Computed values

VBr3 (P-1, #2) was studied in r²SCAN+U+rVV10, where its C24 equals 0.0 GPa, its C25 equals 1.9 GPa, its C26 equals 0.8 GPa, its C34 equals -0.5 GPa, its C35 equals -0.3 GPa and its C36 equals 0.8 GPa.

Li2Ta4O11 (R-3c) was studied in r²SCAN shifted to the HSE06 gap, where its real part of the refractive index at 589 nm with the electric field perpendicular to c equals 2.11 and its n (E ∥ c, λ = 589 nm) equals 2.18.

C12H11Br2CuN3 (P21, #4) was studied in r²SCAN+rVV10, where its C44 equals 5.3 GPa, its C55 equals 7.3 GPa, its C66 equals 3.6 GPa, its C15 equals -0.7 GPa, its C25 equals -0.7 GPa and its C35 equals 1.2 GPa.

Within r2SCAN meta-GGA, Li4NbO4 (I4/m, #87) is found to have a ΔHf of -2.31 eV/atom.

NaCoH2BP2O9 (P21/c, #14) was studied in r²SCAN+U, where its C11 equals 147 GPa, its C12 equals 31.3 GPa, its C13 equals 53.4 GPa, its C22 equals 83.8 GPa, its C23 equals 41.7 GPa and its C33 equals 112 GPa.

SrCa4Mg (Pmma, #51) was studied in r2SCAN meta-GGA, where its ρλ figure of merit along the worst transport axis equals 33.9 ×10⁻¹⁶ Ω m² and its current spin polarisation P equals 4 %.

CaAg(SeO3)2 (C2/c) was studied in r2SCAN meta-GGA, where its NN Se–O separation equals 1.68 Å, its NN Ag–O separation equals 2.14 Å and its NN Ca–O separation equals 2.32 Å.

Within HSE06 hybrid DFT, Ga4Al2AsSb5 (C2, #5) (biaxially strained by +0.5% in the (001) plane) is found to have a cell length a of 13.63 Å, a unit-cell parameter b of 6.097 Å, a c of 8.569 Å, a volumetric mass density of 5.005 g/cm^3, a mean distance to the closest neighbouring atom of 2.584 Å and a smallest first-neighbour distance of antimony of 2.638 Å.

Zr2FeAl3 (R-3m, #166) was studied in r2SCAN meta-GGA, where its logarithmic derivative of the magnetic moment with respect to volume equals 0.99 and its bulk modulus −V(∂P/∂V) equals 122 GPa.

The (100) surface of Ti5Sn (Cmmm) (8.0 Å film) was studied in r2SCAN meta-GGA, where its mean distance to the closest neighbouring atom equals 2.764 Å, its slab thickness between the outermost nuclei equals 6.482 Å and its shortest interatomic distance d_min equals 2.722 Å.

Sr2BiAlTe5 (Cmc21, #36) was studied in r²SCAN+rVV10, where its calculated band gap equals 1.52 eV.

ErNiB4 (Pbam) was studied in r2SCAN meta-GGA, where its L* equals 68, its CIELAB red-green coordinate a* equals 4, its b* coordinate in CIELAB colour space equals 0.00 and its CIE 1976 a,b chroma equals 4.

Within r²SCAN+D3(BJ)-ATM, pyrite PtN2 (biaxially strained by +2.4% in the (001) plane) is found to have a lowest zone-center optical phonon frequency (negative if imaginary) of 169.3 cm⁻¹, an ε∞ (isotropic average) of 20.92 and an orientationally averaged refractive index in the long-wavelength limit of 4.574.

C10H12CdN10O4S2 (P21/c, #14) was studied in r²SCAN+rVV10 shifted to the HSE06 gap, where its 589 nm refractive index along an indicatrix axis inclined at 9° to a equals 1.65, its refractive index along the b axis at 589 nm equals 1.65 and its principal refractive index at 589 nm (axis nearly normal to the ab plane) equals 1.91.

Mn3Co (P4/mmm, #123) was studied in r2SCAN meta-GGA, where its Re εr at 633 nm wavelength equals 11 and its Im(ε) at 633 nm equals 25.

Y3PtIn3Ge2 (P-62m, #189) was studied in r2SCAN meta-GGA, where its average QTAIM charge of Y equals 1.61 e, its average QTAIM charge of Pt equals -1.72 e, its average QTAIM charge of In equals 0.00 e and its average QTAIM charge of Ge equals -1.56 e.

Cr2VS4 (Cm) was studied in r2SCAN meta-GGA, where its bulk modulus B0 equals 82 GPa.

F on Se's site in AgBi2Se3Cl (P21/m) (site 2e at 0.69 0.25 0.59) was studied in r²SCAN+rVV10 with HSE06 band edges, where its charge-state transition level (+1/0) referenced to the VBM equals 1.10 eV and its donor ionization energy (+1/0) equals 0.00 eV.

Within r2SCAN meta-GGA, V8Pd (I4/mmm, #139) (at 4.5 GPa) is found to have a calculated band gap of 0.00 eV.

Within r2SCAN meta-GGA, YCo2GeB (I4mm, #107) is found to have a σ_abs/V for a small spherical nanoparticle in water at λ = 400–700 nm of 16 μm²/μm³ and a σ_abs/V for a small spherical nanoparticle in water at λ = 700–1350 nm of 6.9 μm²/μm³.

A sodium-on-calcium antisite defect (Na_Ca) in double perovskite NaCa2IO6 was studied in r²SCAN with HSE06 band edges (remark: further charges may be stable), where its ZPL energy for electron capture by the 0 charge state equals 3.41 eV, its relaxation energy E_rel (electron capture, initial charge 0) equals 1.29 eV, its mean phonon energy of the q → q − 1 electron-capture transition with q = 0 equals 56 meV, its Huang–Rhys factor S (lower bound, electron capture, q = 0) equals 23.3, its classical ΔEb for nonradiative electron capture at charge 0 equals 0.87 eV and its emission maximum assuming radiative electron capture by a center of charge 0 equals 2.12 eV.

Within r²SCAN+rVV10, RbLiUTe3 (P21/m, #11) is found to have an unsigned on-site spin magnetic moment (U, w/ SOC) of 2.05 μB.

R3m MoS2(0001) on P63/mmc MoTe2(0001) was studied in r²SCAN+rVV10 with HSE06 band edges, where its valence-band offset (MoS2 minus MoTe2) equals -0.31 eV and its conduction-band offset (MoS2 minus MoTe2) equals -0.11 eV. When the interface of MoTe2 with MoS2 is measured, the valence band offset is 0.9 eV (in size, atomically thin van der Waals heterostructure, XPS and UV-Vis absorption) and the conduction band offset is 0.46 eV (in size, atomically thin van der Waals heterostructure, XPS and UV-Vis absorption).

RbEuSiS4 (P212121, #19) was studied in r²SCAN+rVV10, where its C11 equals 50.5 GPa, its C12 equals 13.0 GPa, its C13 equals 12.2 GPa, its C23 equals 11.4 GPa and its C33 equals 45.1 GPa.

Nitrogen substituting for oxygen (N_O) in thoreaulite (SnTa2O6) (8f position, fractional coordinates 0.22, 0.06, 0.35, synthesis conditions most favouring the defect) was studied in r²SCAN with HSE06 band edges (remark: further charges may be stable), where its E_f(q = 0, EF = E_VBM) equals 2.36 eV and its E_f(q = -1, EF = E_VBM) equals 2.93 eV.

GaN (P42/mnm, #136) was studied in r2SCAN meta-GGA, where its Froehlich coupling parameter of the electron polaron equals 0.470, its binding energy of the electron polaron equals 42 meV, its effective mass of the electron polaron equals 0.21 mₑ, its Fröhlich coupling constant α for holes equals 1.52, its h⁺ polaron binding energy equals 139 meV and its hole polaron effective mass equals 2.6 mₑ.

ScPd2Cd (Fm-3m) was studied in MS1, where its D(E) averaged from about 0.2 eV below to about 0.2 eV above EF equals 0.533 states/eV per atom and its average Fermi velocity equals 6.759 10⁵ m/s.

Within r2SCAN meta-GGA, Sc6WO12 (R-3, #148) is found to have an atomic volume of 11.3 Å^3/atom. Experimentally, Sc6WO12 (R-3) has a volume of 11.64 Å³/atom (diffraction).

Ca2MgSi2 (P4/mbm) was studied in r2SCAN meta-GGA, where its EFG tensor eigenvalue Vzz for Si equals -2.21 ×10²¹ V/m² and its quadrupole asymmetry parameter for silicon equals 0.24.

KNiF3(100) deposited on Ge(100) was studied in r²SCAN+rVV10 with HSE06 band edges, where its valence-band offset (KNiF3 minus Ge) equals -3.80 eV and its conduction-band offset (KNiF3 minus Ge) equals 1.77 eV.

BaHfN2(001) deposited on Cs2Se3(010) was studied in r²SCAN+rVV10 with HSE06 band edges, where its valence-band offset (BaHfN2 minus Cs2Se3) equals 0.955 eV and its conduction-band offset (BaHfN2 minus Cs2Se3) equals 1.46 eV.

Within r2SCAN meta-GGA, Y3Cu4Ge4 (Immm, #71) is found to have a per-atom electron population of the occupied Ge(4p) states of 3.3 and a germanium 4p band centre (filled states only, Fermi level at zero) of -2.94 eV.